First-principles data

We ran PET-MAD-S 1.6 (machine-learned potential) on ordered AlAs0.25P0.75 [P-4m2, #115] (remark: without LO-TO splitting) and found that its highest Γ-point phonon frequency is 470 cm^-1.
When C15 CaPd2 [Fd-3m] is calculated with PET-OMAD-S (machine-learned potential) (remark: without LO-TO splitting), the highest Γ-point phonon frequency is 258 cm^-1.
When C2VW [P-6m2, #187] is calculated with PET-OMAD-S (machine-learned potential) (remark: without LO-TO splitting), the highest Γ-point phonon frequency is 781 cm^-1.
We ran GGA-PBEsol on osmium(IV) sulfide (OsS2) [P42/mnm, #136] (remark: without LO-TO splitting) and found that its highest Γ-point phonon frequency is 520 cm^-1.
When normal spinel Mg2SnO4 [Fd-3m] is calculated with GGA-PBEsol (remark: without LO-TO splitting), the highest Γ-point phonon frequency is 699 cm^-1.
We ran GGA-PBEsol on Heusler Pd2SnTi [Fm-3m, #225] (remark: without LO-TO splitting) and found that its highest Γ-point phonon frequency is 180 cm^-1.
We ran GGA-PBEsol on NRuTa [P4/nmm, #129] (remark: without LO-TO splitting) and found that its highest Γ-point phonon frequency is 580 cm^-1.
When zinc silicon nitride (ZnSiN2) [R-3m, #166] is calculated with SevenNet-l3i5 (machine-learned potential) (remark: without LO-TO splitting), the highest Γ-point phonon frequency is 775 cm^-1.
We ran GGA-PBEsol on B6O [R-3m] (remark: without LO-TO splitting) and found that its highest Γ-point phonon frequency is 1149 cm^-1.
When LaO2Rb [R-3m, #166] (P = 2.5 GPa) is calculated with GGA-PBEsol (remark: without LO-TO splitting), the highest Γ-point phonon frequency is 424 cm^-1.
Experiment gives unstrained BN (F-43m) a highest zone-centre phonon of 1054 cm⁻¹. We ran PBE+D3(BJ) on cubic boron nitride (ε_biax = -3% in the (001) plane) (remark: without LO-TO splitting) and found that its highest Γ-point phonon frequency is 1113 cm^-1.
We ran GGA-PBEsol on germanium carbide (GeC) [R-3m, #166] (+1% [1-100] uniaxial strain) (remark: without LO-TO splitting) and found that its highest Γ-point phonon frequency is 956 cm^-1.
When Li2Si6O13 [Ccc2] is calculated with r2SCAN+rVV10 (remark: without LO-TO splitting), the highest Γ-point phonon frequency is 1258 cm^-1.
We ran GGA-PBEsol on Al2PAs [I-42d] (remark: without LO-TO splitting) and found that its highest Γ-point phonon frequency is 422 cm^-1.
When K2PtSe2 [Immm] is calculated with r²SCAN (remark: without LO-TO splitting), the highest Γ-point phonon frequency is 215 cm^-1.
When MoSb [P-6m2, #187] is calculated with MACE-MPA-0 (machine-learned potential) (remark: without LO-TO splitting), the highest Γ-point phonon frequency is 214 cm^-1.
When silver antimony ditelluride (AgSbTe2) [R-3m, #166] is calculated with PET-OMAD-S (machine-learned potential) (remark: without LO-TO splitting), the highest Γ-point phonon frequency is 147 cm^-1.
Measurements on Sb (A7 (Sb-I), R-3m) at ambient pressure find a highest zone-centre phonon of 149.8 cm⁻¹ (300 K, Raman spectroscopy). When rhombohedral elemental antimony [R-3m, #166] (P = 2 GPa) is calculated with GGA-PBEsol (remark: without LO-TO splitting), the highest Γ-point phonon frequency is 131 cm^-1.
When tetragonal titanium(II) hydride is calculated with PET-OMat-S (machine-learned potential) (remark: without LO-TO splitting), the highest Γ-point phonon frequency is 1312 cm^-1.
We ran MACE-MPA-0 (machine-learned potential) on Cs2TeI6 [Fm-3m] (at 1.5 GPa) (remark: without LO-TO splitting) and found that its highest Γ-point phonon frequency is 151 cm^-1.
We ran EAM (force field) on Al2Ta3W3 [R32, #155] (remark: without LO-TO splitting) and found that its highest Γ-point phonon frequency is 272 cm^-1.
When InAl3N2As2 [P-4m2] is calculated with PET-OMAD-S (machine-learned potential) (remark: without LO-TO splitting), the highest Γ-point phonon frequency is 594 cm^-1.
When In2GaP3 [I-4m2] (-3% biaxial strain in the (001) plane) is calculated with r²SCAN (remark: without LO-TO splitting), the highest Γ-point phonon frequency is 367 cm^-1.
When chalcopyrite copper indium ditelluride (P = 6 GPa) is calculated with GGA-PBEsol (remark: without LO-TO splitting), the highest Γ-point phonon frequency is 224 cm^-1.
We ran GGA-PBEsol on cubic dirubidium selenide (remark: without LO-TO splitting) and found that its highest Γ-point phonon frequency is 101 cm^-1.
As measured, Cs2AgSbCl6 (Fm-3m) at ambient pressure has a highest zone-centre phonon of 288 cm⁻¹ (powder, Raman). We ran GGA-PBEsol on caesium silver antimony chloride double perovskite [Fm-3m, #225] (P = 2 GPa) (remark: without LO-TO splitting) and found that its highest Γ-point phonon frequency is 296 cm^-1.
When alpha-titanium (ε_biax = +0.8% in the (0001) plane) is calculated with WC (remark: without LO-TO splitting), the highest Γ-point phonon frequency is 199 cm^-1.
When KScTe4Zn2 [P-3m1, #164] is calculated with r²SCAN (remark: without LO-TO splitting), the highest Γ-point phonon frequency is 248 cm^-1.
When CeHfO4 [P21, #4] is calculated with r²SCAN (remark: without LO-TO splitting), the highest Γ-point phonon frequency is 683 cm^-1.
In the lab, BaSnO3 (cubic perovskite, Pm-3m) shows a highest zone-centre phonon of 723 cm⁻¹ (single crystal, LO3 mode, flux-grown, far-IR spectroscopy). When perovskite barium metastannate (P = 20 GPa) is calculated with GGA-PBE (remark: without LO-TO splitting), the highest Γ-point phonon frequency is 733 cm^-1.
We ran GGA-PBEsol on CuAu-ordered Ga0.5Al0.5N (remark: without LO-TO splitting) and found that its highest Γ-point phonon frequency is 689 cm^-1.
When BaCuTe3Y [Cmcm, #63] is calculated with r2SCAN+rVV10 (remark: without LO-TO splitting), the highest Γ-point phonon frequency is 177 cm^-1.